DFT results

O3-NaRhO2 (No. 166) / DFT (r2SCAN) / shear modulus G: 76.0 GPa / Young's modulus: 192 GPa / Poisson's ratio: 0.26 / density ρ: 6.11 g/cm^3 / modulus of hydrostatic compression: 129 GPa / universal anisotropy index (5G_V/G_R + K_V/K_R − 6): 0.73
Sr2Ga2Si (No. 12) / DFT (r2SCAN) / plasma energy ħω_p: 2.68 eV / Fermi-surface rms average of v_F: 4.90 ×10⁵ m/s / figure of merit ρ_0λ: 35.8 ×10⁻¹⁶ Ω m² / lowest free-carrier plasma energy: 1.34 eV / maximum plasma frequency: 3.99 eV / ρλ product along the best axis: 17.3 ×10⁻¹⁶ Ω m²
TbIrSi3 (I4mm) / hybrid DFT (HSE06) / intrinsic S at room temperature (DOS scattering model): 6 μV/K / intrinsic S at T = 600 K (DOS scattering model): 11 μV/K / intrinsic S at T = 900 K (DOS scattering model): 14 μV/K
Rb2PbI2F2 (I4/mmm) / r2SCAN+rVV10 / electron occupation of the 5p subshell per iodine atom: 5.6 / occupied I 5p band center relative to the valence band maximum: -1.05 eV / electron occupation of the 2p subshell per fluorine atom: 5.7 / occupied F 2p band center relative to the valence band maximum: -3.79 eV
LiCd2AlTe4 (No. 82) / hybrid DFT (HSE06) / V/N: 32 Å³/atom
HfMnGe (No. 139) / r2SCAN+SOC / local orbital moment on Mn for spin quantisation along the a axis: 0.005 Bohr magnetons
WMo2VTe8 (No. 156), neutral vacancy on the Te sublattice (site 6 of 8), cell size N_atoms = 36 / r2SCAN0 / calculated maximum bandgap in the neighbourhood of the Fermi energy: 1.275 eV / calculated highest occupied to lowest unoccupied eigenvalue gap: 1.275 eV / total spin moment m_s of the cell: 5 Bohr magnetons / maximum site-projected spin moment: 2.237 Bohr magnetons
MnPt5Sn (P4/mmm) / DFT (r2SCAN) / D(E_F): 0.51 per eV per atom
Pb2CdTeO6 (Fm-3m) / DFT (r2SCAN) / V/N: 14 Å³/atom
HfTa3Nb4 (No. 139) / PET-OMat-S (machine-learned potential) / bulk modulus B_0: 158 GPa
Pd8Bi4S (Pmm2) / DFT (r2SCAN) / E_form: -0.2 eV per atom
Y2Ge3 (No. 12) / DFT (r2SCAN) / unit-cell edge length a: 7.576 Å / b-axis lattice constant: 8.365 Å / unit-cell parameter c: 4.062 Å / density ρ: 6.042 g/cm^3 / avg. NN distance r_NN: 2.772 Å / mean nearest-neighbour (NN) distance of germanium for a coordination number of 8: 2.918 Å
FrNaHgS2 (I-4m2) / DFT (PBEsol) / electron band mass: 0.15 m_0
TcC4H6S4 (No. 12) / r2SCAN+rVV10 shifted to the HSE06 gap / refractive index n_b at 589 nm: 2.01 / n (λ = 589 nm, E at 25° to a): 2.44 / refractive index at 61° from [001] at a wavelength of 589 nm: 3.12
Zn2Hg2SeS3 (No. 1) / SevenNet-0 (machine-learned potential) / softest optical mode frequency at q = 0 (negative if unstable): 21.89 cm⁻¹
Sr3LaTa3O12 (No. 160) / DFT (r2SCAN) / electron occupation of the 2p subshell per oxygen atom: 5.0 / occupied O 2p band center relative to the valence band maximum: -2.07 eV
BiSb3Se6 (No. 11), interstitial Se, in the growth limit that most favours this defect / r2SCAN+rVV10 with HSE06 band edges (remark: further charges may be stable) / defect formation energy of the 0 charge state for E_F at the valence band edge: 0.80 eV / defect formation energy of the -1 charge state for E_F at the valence band edge: 2.26 eV / defect formation energy of the -2 charge state for E_F at the valence band edge: 2.62 eV
Ta3FeAl2C (Fd-3m) / DFT (r2SCAN) / magnitude of the spin contribution to the iron magnetic moment in the presence of SOC: 1.84 Bohr magnetons
Cd4SnTe5 (No. 44) / r2SCAN+D3(BJ) / calculated E_g^dir: 1.560 eV
SnIrSe4 (No. 12) / r2SCAN+rVV10 / single-crystal elastic constant C11: 54.0 GPa / single-crystal elastic constant C12: 27.2 GPa / single-crystal elastic constant C13: 20.9 GPa / single-crystal elastic constant C22: 118 GPa / single-crystal elastic constant C23: 43.3 GPa / single-crystal elastic constant C33: 135 GPa
In3Al2P5 (No. 119) / HISS / calculated VBM–CBM gap: 2.4 eV; vs measured: In3Al2P5 (alloy, P63mc): band gap 2.23 eV (nanostructure, 300 K, photoluminescence)
MgZn2O3 (No. 156) / PET-OMAD-S (machine-learned potential) / elastic tensor component C44: 35.06 GPa / isotropic Poisson ratio (VRH): 0.359 / v_L (polycrystal): 6.312 km s⁻¹ / shear sound speed (polycrystalline): 2.957 km s⁻¹ / Debye temperature from elastic wave velocities: 434.8 K
Pt3ZrTeSe7 (No. 156), under an applied pressure of 0.5 GPa / r2SCAN+D3(BJ) / V/N: 22 Å³/atom
SmCo4B4 (P42/n), neutral Co vacancy, Co-rich / DFT (r2SCAN) / unrelaxed formation energy E_f: 2.71 eV / net magnetic moment change without the 4f contribution: 1.5 Bohr magnetons
Ti2TaO2N (P-6m2) / DFT (r2SCAN) / V/N: 11 Å³/atom
AgHgCdCl5 (No. 15) / r2SCAN+rVV10 / calculated E_g^dir (with SOC): 1.94 eV
K2ZnSnSe4 (No. 121) / DFT (r2SCAN) / E_form: -1.0 eV per atom
Mn2V3O8 (No. 212) / r2SCAN+U / E_form: -2.3 eV per atom
BiPdSbO6 (No. 149) / hybrid DFT (HSE06) / calculated minimum direct band gap: 2.59 eV / calculated band gap with SOC: 1.61 eV / calculated E_g^dir (with SOC): 2.29 eV
beta-Ag2Te / r2SCAN+SOC (remark: The undoped crystal's own electrons and holes change the coefficient by 10 μV/K or more up to 10²⁰ per cm³ at 300 K, up to 10²⁰ at 600 K and up to 10²⁰ at 900 K, and the second set's often at heavier doping and lower temperature too. Those values hang on the overlap, and on giving electrons and holes the same relaxation time. r2SCAN can close a real gap. HSE06 gives these bands a gap of 0.03 eV) / intrinsic conductivity normalised by the relaxation time τ at room temperature: 3.2 ×10¹⁸ per Ω m s / intrinsic conductivity normalised by the relaxation time τ at 600 K: 5.9 ×10¹⁸ per Ω m s / intrinsic conductivity normalised by the relaxation time τ at 900 K: 9.1 ×10¹⁸ per Ω m s
CaPtIn5 (No. 123) / DFT (r2SCAN) / unscreened Drude plasma frequency ħω_p: 5.57 eV / minimum unscreened ħω_p over polarizations: 5.19 eV / lowest-energy plasmon: 11.72 eV / plasmonic figure of merit −ε′/ε″ at 633 nm: 0.59 / solar absorptivity of the opaque material: 30 % / T_lum (film thickness 10 nm): 21 %
Mo2Ag3Co3 (No. 38), ε_[010] = -1.5%, uniaxial / PET-OMat-S (machine-learned potential) / E_strain: 1.305 meV/atom / longitudinal stress in uniaxial tension (+) or compression (−): -2.039 GPa